Computed values

Q: What does r2SCAN+rVV10 give for monoclinic C6H4KNO3 (No. 14)?
A: The exfoliation energy is 11.3 meV/Å², the exfoliation energy is 10 meV/atom, the layer ionisation energy is 4.88 eV and the layer electron affinity is 2.93 eV.

Q: What does HSE06 give for Cs vacancy in CsErZnSe3 (Cmcm) (remark: further charges may be stable; 4f levels left out)?
A: The transition level above valence band (0/-1) is 0.07 eV and the transition level below conduction band (0/-1) is 2.98 eV.

Q: What does r2SCAN give for hexagonal LaCo2Al (No. 194)?
A: The states at the Fermi level is 0.59 per eV per atom.

Q: What does r2SCAN with HSE06 band edges give for sulfur incorporated on the oxygen sublattice (S_O) in triclinic Ag6Mo10O33 (No. 2) (site 2i at 0.04 0.62 0.63, in equilibrium with the phases into which the crystal would decompose) (remark: further charges may be stable)?
A: The formation energy with Fermi level in mid gap is 4.15 eV.

Q: What does PBEsol give for monoclinic LuBiO4 (No. 13)?
A: The shear modulus (Hill average) is 27.50 GPa, the Young's modulus (Hill average) is 77.50 GPa, the Poisson's ratio (Hill average) is 0.409, the longitudinal speed of sound in a polycrystal is 4.252 km/s and the transverse speed of sound in a polycrystal is 1.666 km/s.

Task: estimate the PET-OMat-S (machine-learned potential) result for tetragonal Fe3Co4Ga (No. 123).
Answer: energy of formation -0.13 eV/atom

Q: What does LDA give for a neutral germanium-site vacancy (V_Ge) (site 7 of 7) in trigonal Sn7Ge7Si2 (No. 156) (48-atom cell, from the pure elements) (remark: doubtful: it includes the strain energy of another functional's geometry)?
A: The defect formation energy is 1.95 eV.

Task: estimate the HSE06+SOC result for n-type conduction in monoclinic InSb2Se (No. 12).
Answer: Seebeck coefficient at 900 K (doping 1e+18 per cm³) 25 μV/K, Seebeck coefficient at 900 K (doping 1e+19 per cm³) -24 μV/K, Seebeck coefficient at 900 K (doping 1e+20 per cm³) -191 μV/K and Seebeck coefficient at 900 K (doping 1e+21 per cm³) -95 μV/K

Q: What does r2SCAN+rVV10 give for orthorhombic Cs2HgI (No. 63)?
A: The electrons per atom (filled shells, Cs 5p) is 6.0, the band centre from the Fermi level (filled shells, Cs 5p) is -10.73 eV, the electrons per atom (filled shells, Hg 5d) is 10, the band centre from the Fermi level (filled shells, Hg 5d) is -7.74 eV, the electrons per atom (filled shells, I 5p) is 5.8 and the band centre from the Fermi level (filled shells, I 5p) is -4.19 eV.

Task: estimate the r2SCAN+rVV10 result for Sc2S3(001)/InP(110).
Answer: work of separation 0.49 J/m², shortest distance across 2.73 Å and interface dipole -0.31 eV

Q: What does r2SCAN and r2SCAN+rVV10 give for monoclinic InSbS (No. 12)?
A: The electronic permittivity is 8.23, the ionic permittivity is 2.89, the refractive index is 2.87, the birefringence is 0.499, the reflectance below the gap is 0.233 and the electronic polarisability is 14.9 Å³ per formula unit.

Q: What does r2SCAN+rVV10 give for cubic La3GaN (No. 221)?
A: The electrons per atom (filled shells, Ga 4p) is 2.3, the band centre from the Fermi level (filled shells, Ga 4p) is -1.08 eV, the electrons per atom (filled shells, N 2p) is 3.9 and the band centre from the Fermi level (filled shells, N 2p) is -3.07 eV.

Q: What does r2SCAN give for hexagonal CaMgNi3B (No. 191)?
A: The states at the Fermi level is 0.42 per eV per atom.

Task: estimate the r2SCAN+U result for monoclinic FeSe3O9 (No. 9).
Answer: energy above hull 125 meV/atom and density 3.69 g/cm³

Task: estimate the HSE06 result for hexagonal TaTe2 (No. 194).
Answer: calculated band gap 0.00 eV
Experiment gives TaTe2 (C2/m) a band gap of 0 eV (metallic, no gap).

Task: estimate the r2SCAN+rVV10 result for monoclinic Na2NpSbTe4 (No. 10).
Answer: mean Bader charge (Na) 0.85 e, mean Bader charge (Np) 1.66 e, mean Bader charge (Sb) 0.74 e and mean Bader charge (Te) -1.02 e

Task: estimate the r2SCAN result for LaCu2ZnAl (I-4m2).
Answer: field gradient Vzz (Al) -1.39 ×10²¹ V/m², field gradient's asymmetry (Al) 0.00, quadrupole coupling size (Al) 4.93 MHz and highest NQR line (Al) 1.48 MHz

Task: estimate the r2SCAN+SOC result for orthorhombic LaFeSi2 (No. 63).
Answer: magnetic anisotropy constant 0.12 MJ/m³ and magnetic anisotropy energy 0.054 meV per magnetic atom

Task: estimate the mBEEF result for Ca2Ag7AuP4 (Pm) (-1.2% biaxial strain in the (001) plane).
Answer: calculated band gap 0.00 eV

Q: What does r2SCAN give for Cs2PaSe3 (Cmcm)?
A: The volume is 42.3 Å³/atom.

Q: What does r2SCAN give for tetragonal Ca2PtCu3Al4 (No. 115)?
A: The reflectance (450 nm) is 61 %, the reflectance (550 nm) is 72 %, the reflectance (633 nm) is 72 % and the reflectance (650 nm) is 71 %.

Task: estimate the HSE06 result for triclinic C10H8ClCuN2S (No. 2).
Answer: electronic permittivity 3.40, refractive index 1.84, birefringence 0.266, reflectance below the gap 0.088 and electronic polarisability 26.4 Å³ per formula unit

Q: What does HSE12 give for tetragonal CaMg2Pt3 (No. 123) (on the lattice of CaMg2Au3)?
A: The lowest optical phonon at the zone centre (negative if imaginary) is 49.54 cm⁻¹.

Task: estimate the r2SCAN+SOC result for C16H11BrO2 (P-1).
Answer: r2SCAN gap with the coupling 2.85 eV

Task: estimate the r2SCAN result for tetragonal CaRhCuSi2 (No. 119).
Answer: field gradient Vzz (Cu) 1.77 ×10²¹ V/m², field gradient's asymmetry (Cu) 0.00, quadrupole coupling size (Cu) 9.44 MHz, highest NQR line (Cu) 4.72 MHz, field gradient Vzz (Si) -1.80 ×10²¹ V/m² and field gradient's asymmetry (Si) 0.45

Task: estimate the r2SCAN result for tetragonal Pt2FeGa (No. 123).
Answer: net moment 0.00 μB/atom

Task: estimate the r2SCAN+rVV10 result for InSe(0001) [P63/mmc]/PbBrF(001).
Answer: work of separation 0.181 J/m², shortest distance across 3.62 Å and interface dipole -0.000794 eV

Q: What does r2SCAN-L give for trigonal WMo2O8 (No. 164) (+3% biaxial strain in the (001) plane, other dimensions held)?
A: The density of states within about 0.4 eV of the Fermi level is 0.319 states/eV per atom.

Q: What does PBEsol give for YCuO3 (Pm-3m)?
A: The density is 6.388 g/cm³, the mean distance to the nearest neighbour is 2.022 Å, the lattice constant a is 3.735 Å and the mean distance from the Y site to its 12 nearest neighbours is 2.641 Å.

Q: What does PBEsol give for trigonal Ca3Mg2Cu2As4 (No. 164)?
A: The calculated smallest direct gap is 0.659 eV.

Task: estimate the r2SCAN+rVV10 result for Cs2BaIn2I6 (C2/m).
Answer: calculated band gap 2.66 eV

Q: What does r2SCAN+rVV10 give for tetragonal BaRu2Sb2 (No. 139)?
A: The interband ε2 (0.5 eV) is 19, the interband ε2 (0.75 eV) is 14, the interband ε2 (1 eV) is 18, the interband ε2 (1.25 eV) is 25, the interband ε2 (1.5 eV) is 16 and the interband ε2 (2 eV) is 16.